{"formula": "NiAs₂O₆", "sg": "P-31m, #162", "xc": "DFT (r2SCAN)", "formation energy per atom [eV/atom]": -1.31}
{"formula": "ZnO", "sg": "F-43m", "expt.": "ZnO (P63mc): volume = 11.90 Å³/atom (298 K, diffraction)", "xc": "PBE+U", "average volume per atom [Å3/atom]": 12.4}
{"formula": "hexagonal niobium diboride", "case": "[11-20] axis strained by +2%, remaining dimensions unchanged", "expt.": "unstrained NbB2 (P6/mmm): resistivity = 12 μΩ cm (293 K)", "xc": "DFT (r2SCAN)", "electron-phonon resistivity at 300 K [uOhm cm]": 10.9}
{"formula": "HfO2: polar orthorhombic HfO2 with 1 C and 3 Si added, and 3 Hf removed, structure 407900", "xc": "PBEsol", "total energy change from the initial state [eV]": 0.96}
{"formula": "MgSeO3", "sg": "Pnma", "expt.": "MgSeO3 (phase not stated): formation enthalpy = -899.75 kJ/mol, or -1.8651 eV/atom (298 K)", "xc": "DFT (r2SCAN)", "formation energy per atom [eV/atom]": -1.75}
{"formula": "zinc beryllium selenide (Zn₃BeSe₄)", "sg": "P-43m, #215", "xc": "r2SCAN+rVV10", "total magnetic moment per atom [Bohr magnetons per atom]": 0.00}
{"formula": "Li3FeO4", "sg": "P2/c", "case": "double counting: following, kelvin: 600", "xc": "PBEsol+DMFT at 600 K, paramagnetic", "PM-state E_gap (DMFT) [eV]": 1.4, "largest screened local moment along one axis from paramagnetic DMFT [Bohr magnetons]": 2.8, "maximum instantaneous local moment along a single axis (DMFT) [Bohr magnetons]": 3.10}
{"formula": "LaNiBi", "sg": "F-43m", "xc": "hybrid DFT (HSE06)", "computed band gap Eg [eV]": 0.55}
{"formula": "SmTh intermetallic", "sg": "R-3m, #166", "xc": "DFT (r2SCAN)", "average volume per atom [Å3/atom]": 32.7}
{"formula": "CsSnI₂Cl", "sg": "Pnma, #62", "xc": "r2SCAN+rVV10", "formation energy per atom [eV/atom]": -1.27}
{"formula": "Zr₂Ag intermetallic", "sg": "I4/mmm, #139", "xc": "DFT (r2SCAN)", "r2SCAN electron-phonon resistivity at 300 K in the lowest-resistivity direction [uOhm cm]": 22.67, "resistivity anisotropy ρ_max/ρ_min (r2SCAN)": 1.29, "phonon-limited resistivity at 77 K from the Ziman formula (r2SCAN) [uOhm cm]": 5.10, "temperature coefficient of the phonon-limited resistivity at 300 K in r2SCAN [% per K]": 0.35, "Drude momentum relaxation time at T = 300 K calculated with r²SCAN [fs]": 12.4, "Drude plasma frequency calculated with r2SCAN [eV]": 3.85}
{"formula": "scandium cobalt nickel silicide (ScCoNiSi₂)", "sg": "I-4m2, #119", "xc": "DFT (PBEsol)", "remark": "the magnetic order is undecided", "largest atom-resolved magnetic moment [Bohr magnetons]": 0.22, "saturation magnetic polarisation Js [T]": 0.00, "unsigned degree of spin polarisation at EF [%]": 0.0, "energy by which FM order is favored over the best competing order [meV per magnetic atom]": -1}